{"formula": "ErKS2", "sg": "R-3m", "experiment": "volume 25.17 Å³/atom (296 K, diffraction)", "xc": "r²SCAN+rVV10", "atomic volume [Å³ per atom]": 24.9}
{"formula": "Sc2Te3", "sg": "R-3", "xc": "r²SCAN and r²SCAN+rVV10", "ωLO,max [cm-1]": 281}